Calculated properties

Crystal; Symmetry; Case; measured; Theory; Remark; Calculated energy band gap [eV]
ilmenite cadmium metastannate; R-3, no. 148; -; band gap 3.07 eV (ilmenite); DD-r²SCANH; -; 3.75
Au₂Pd₅Fe; I4/mmm, no. 139; -; -; HSE06 hybrid DFT; -; 0.00
Pb₂MoS₄Se₂; P-3m1, no. 164; -; -; rev-vdW-DF2; doubtful: it relaxed to a cell whose proportions differ from the given one's by over 8%; 0.00
PtSi₄C₄Sn; P3m1, no. 156; +1.5% biaxial strain in the (11-20) plane; -; HSE06 hybrid DFT; -; 0.00
HgRbSbCl₆; P312, no. 149; -; -; HSE06 hybrid DFT; -; 3.40
ordered Sr₀.₅Ca₀.₅H₂; Pnma, no. 62; -; -; r2SCAN meta-GGA; -; 3.55
IrZrBa₂O₆; Fm-3m, no. 225; -; -; HSE06 hybrid DFT; -; 0.00
ordered Hf₀.₇₅Zr₀.₂₅N; P4/mmm, no. 123; -; -; SCAN; -; 0.00
Ta₄Ti₃Ba₂O₁₈; P2₁/c, no. 14; -; -; HSE06 hybrid DFT; -; 4.56
Sn₂RbBr₅; I4/mcm, no. 140; -; band gap 3.08 eV (powder, diffuse reflectance); HSE06 hybrid DFT; -; 3.02
ordered In₀.₂₅Al₀.₇₅P₀.₇₅Sb₀.₂₅; Pmm2, no. 25; -; -; DD-PBE0; -; 1.55
Ca3MoO6; P21/c; -; -; HSE06 hybrid DFT; -; 3.81
Cu₂Pt(NH₃)₂(CN)₆; P-3m1, no. 164; -; -; HSE06 hybrid DFT; -; 3.84
AlIn₂Sc₃; P4/mmm, no. 123; -; -; HSEsol; -; 0.00
Pt₂TiScCa; I-4m2, no. 119; -; -; r2SCAN meta-GGA; -; 0.00
Cu3As; Pm-3m; -; -; HSE06 hybrid DFT; -; 1.72